{"formula": "AlKSe2", "sg": "I-42d", "xc": "HSE06", "volume per atom [Å³ per atom]": 29.1}
{"formula": "InAsSSe3", "sg": "P1", "xc": "optB88-vdW", "volume per atom [Å³ per atom]": 28.5}
{"formula": "CuNi3Mn", "sg": "C2", "xc": "r2SCAN", "volume per atom [Å³ per atom]": 11.3}
{"formula": "LaY3Sb4", "sg": "Pm-3m", "xc": "r2SCAN", "volume per atom [Å³ per atom]": 31.4}
{"formula": "GaIn2Cd3P3Se3", "sg": "Cm", "xc": "r2SCAN", "volume per atom [Å³ per atom]": 26.0}
{"formula": "Fe3TiScSi", "sg": "P6_3mc", "xc": "r2SCAN", "volume per atom [Å³ per atom]": 13.6}
{"formula": "C7H10I2N2OSe", "sg": "P-1", "xc": "r²SCAN+rVV10", "volume per atom [Å³ per atom]": 13.1, "observed": "volume 13.38 Å³/atom (150 K, diffraction)"}
{"formula": "Rh5Ru", "sg": "P2/m", "xc": "vdW-DF2", "volume per atom [Å³ per atom]": 15.2}
{"formula": "ordered Sn0.8Ge0.2Te", "sg": "I4", "xc": "r²SCAN+rVV10", "volume per atom [Å³ per atom]": 30.9}
{"formula": "Cr3Zr2Si4", "sg": "P2_1/c", "xc": "r2SCAN", "volume per atom [Å³ per atom]": 14.5}
{"formula": "HfCa4As4", "sg": "C2/c", "xc": "r2SCAN", "volume per atom [Å³ per atom]": 23.8}
{"formula": "RhPb", "sg": "P6/mmm", "xc": "r²SCAN+rVV10", "volume per atom [Å³ per atom]": 20.7, "observed": "volume 20.61 Å³/atom (diffraction)"}